First-principles data

Compound & Symmetry & System & Method & Remark & Result & experimental value \\
\hline
TlSiP & R3m, No. 160 & - & PET-OMAD-S (machine-learned potential) & - & lowest zone-center optical phonon frequency (negative if imaginary) 30.15 cm-1; mean linear expansion coefficient α at 300 K 4.291 ×10⁻⁶ K⁻¹; α_⊥c(300 K) -0.852 ×10⁻⁶ K⁻¹; linear expansion coefficient α_∥c at 300 K 14.58 ×10⁻⁶ K⁻¹; mode-averaged Grüneisen parameter at T = 300 K 0.518; isobaric heat capacity C_p at T = 300 K 66.93 J/(mol K) & - \\
Ti3SiC & Pm-3m & - & PBEsol+DMFT & - & electronic specific heat coefficient C_el/T 12.340 mJ/(mol K²) & - \\
CoMn & P3m1, No. 156 & +2.4% biaxial strain parallel to (10-10) & PBEsol+DMFT & - & electronic specific heat coefficient C_el/T 14.582 mJ/(mol K²) & - \\
YZrRu & P-62m & - & r2SCAN meta-GGA & - & energy above the convex hull 142 meV atom⁻¹; crystal binding energy relative to isolated atoms 5.71 eV per atom; DOS at E_F 1.11 per eV per atom; unrenormalised electronic heat capacity coefficient 7.83 mJ/(mol K²); volumetric mass density 7.10 g/cc & - \\
Mg3RhAl3Si2 & P-62m & (10-10) surface, 5.8 Å film & PBEsol+DMFT & - & electronic specific heat coefficient C_el/T 11.718 mJ/(mol K²) & - \\
NiSi2 & Cmce, No. 64 & - & r2SCAN meta-GGA & - & heat capacity at constant volume (50 K) 6.9 J/(mol K); heat capacity at constant volume (100 K) 27.6 J/(mol K); heat capacity at constant volume (200 K) 54.9 J/(mol K); heat capacity at constant volume (298 K) 64.5 J/(mol K); heat capacity at constant volume (600 K) 72.0 J/(mol K); heat capacity at constant volume (1000 K) 73.8 J/(mol K) & - \\
Ba2GaSb2 & C2/m, No. 12 & - & r²SCAN+rVV10 & - & energy above the convex hull 100 meV atom⁻¹; crystal binding energy relative to isolated atoms 3.57 eV per atom; DOS at E_F 0.62 per eV per atom; unrenormalised electronic heat capacity coefficient 7.30 mJ/(mol K²); volumetric mass density 5.61 g/cc; formation energy with SOC -0.960 eV per atom & - \\
ScInN2 & Pna21 & - & r²SCAN, harmonic, at constant volume & - & r²SCAN-calculated harmonic lattice heat capacity C_v at 298 K 76.0 J/(mol K) & - \\
CaTi3O7 & Pnma & - & r²SCAN, harmonic & - & ratio of upper to lower edge energy of the lowest-energy phonon gap with the r2SCAN meta-GGA (taken as 1 if gapless) 1.2; vibrational zero-point energy at the r²SCAN level 73.2 meV atom⁻¹; S_vib(298 K, r2SCAN) 198 J/(mol K) & - \\
V2Pd2C & R-3m, No. 166 & - & r2SCAN meta-GGA & - & energy above the convex hull 33 meV atom⁻¹; crystal binding energy relative to isolated atoms 5.45 eV per atom; DOS at E_F 1.02 per eV per atom; unrenormalised electronic heat capacity coefficient 11.95 mJ/(mol K²); volumetric mass density 8.78 g/cc & - \\
(110) MgScHfFe surface & P4mm, No. 99 & d_slab = 4.3 Å & PBEsol+DMFT & - & electronic specific heat coefficient C_el/T 11.572 mJ/(mol K²) & - \\
Hf-Zr-Y-Sc-O glass (cation ratio Hf:Zr:Y:Sc = 36:28:20:16) & - & - & r²SCAN+rVV10 & a learned potential made the glass & vibrational entropy (300 K) 2.38 k_B per atom; zero-point energy (ZPE) 66.2 meV atom⁻¹ & - \\
LiYPtGe2 & I-4m2, No. 119 & - & r2SCAN meta-GGA & - & energy above the convex hull 0.0 meV atom⁻¹; crystal binding energy relative to isolated atoms 4.71 eV per atom; DOS at E_F 0.29 per eV per atom; unrenormalised electronic heat capacity coefficient 3.45 mJ/(mol K²); volumetric mass density 8.21 g/cc; formation energy with SOC -0.877 eV per atom & - \\
HfIn2 & Pnma & - & r2SCAN meta-GGA & - & energy above the convex hull 24 meV atom⁻¹; crystal binding energy relative to isolated atoms 3.95 eV per atom; DOS at E_F 0.31 per eV per atom; unrenormalised electronic heat capacity coefficient 2.22 mJ/(mol K²); volumetric mass density 10.32 g/cc; formation energy with SOC -0.232 eV per atom & - \\
Ba4AuBi2 & R-3m, No. 166 & - & r²SCAN+rVV10 & - & energy above the convex hull 62 meV atom⁻¹; crystal binding energy relative to isolated atoms 3.56 eV per atom; DOS at E_F 0.65 per eV per atom; unrenormalised electronic heat capacity coefficient 10.71 mJ/(mol K²); volumetric mass density 6.73 g/cc; formation energy with SOC -0.997 eV per atom & - \\
ordered Rb0.5K1.5PdP & Pm, No. 6 & - & r²SCAN+rVV10 & - & energy above the convex hull 4 meV atom⁻¹; crystal binding energy relative to isolated atoms 2.91 eV per atom; DOS at E_F 0.28 per eV per atom; unrenormalised electronic heat capacity coefficient 2.68 mJ/(mol K²); volumetric mass density 3.74 g/cc & - \\
BaMg3Rh & Pm-3m, No. 221 & - & r2SCAN meta-GGA & - & energy above the convex hull 10 meV atom⁻¹; crystal binding energy relative to isolated atoms 2.80 eV per atom; DOS at E_F 0.59 per eV per atom; unrenormalised electronic heat capacity coefficient 6.90 mJ/(mol K²); volumetric mass density 3.85 g/cc & - \\
AgBeCdInPo4 & I-4, No. 82 & - & r²SCAN, harmonic, at constant volume & - & r²SCAN-calculated harmonic lattice heat capacity C_v at 298 K 191.2 J/(mol K) & - \\
monoclinic PdBi2 & - & - & r2SCAN meta-GGA & - & superconducting energy gap 0.15 meV; relative spread of SC gap values 45 %; superconducting London penetration depth 52 nm; coherence length 690 nm; phonon-enhanced Sommerfeld coefficient 4.1 mJ/(K² mol of formula units); density of states at the Fermi level for both spins 0.37 per eV per atom & Sommerfeld coefficient = 3.6 mJ/(mol K²) (from the heat capacity, on a single crystal) \\
ScIrRhGa & I-4m2, No. 119 & - & PBEsol+DMFT & - & electronic specific heat coefficient C_el/T 1.256 mJ/(mol K²) & - \\
LaYSiS5 & P2_1/c, No. 14 & - & PET-MAD, harmonic, at constant volume, on a structure that the potential relaxed and DFT didn't & - & harmonic phonon heat capacity at 298 K calculated with a machine-learned potential 176.8 J/(mol K) & - \\
BaP & Pbca, No. 61 & - & r²SCAN+rVV10 & - & heat capacity at constant volume (50 K) 20.2 J/(mol K); heat capacity at constant volume (100 K) 35.0 J/(mol K); heat capacity at constant volume (200 K) 44.4 J/(mol K); heat capacity at constant volume (298 K) 47.0 J/(mol K); heat capacity at constant volume (600 K) 49.2 J/(mol K); heat capacity at constant volume (1000 K) 49.6 J/(mol K) & - \\
Ti6Rh5Au & Immm, No. 71 & - & r2SCAN meta-GGA & - & energy above the convex hull 48 meV atom⁻¹; crystal binding energy relative to isolated atoms 5.60 eV per atom; DOS at E_F 0.91 per eV per atom; unrenormalised electronic heat capacity coefficient 25.7 mJ/(mol K²); volumetric mass density 9.20 g/cc; formation energy with SOC -0.717 eV per atom & - \\
Pd2Ag & I4/mmm, No. 139 & - & r2SCAN meta-GGA & - & energy above the convex hull 12 meV atom⁻¹; crystal binding energy relative to isolated atoms 3.73 eV per atom; DOS at E_F 0.74 per eV per atom; unrenormalised electronic heat capacity coefficient 5.25 mJ/(mol K²); volumetric mass density 11.35 g/cc & - \\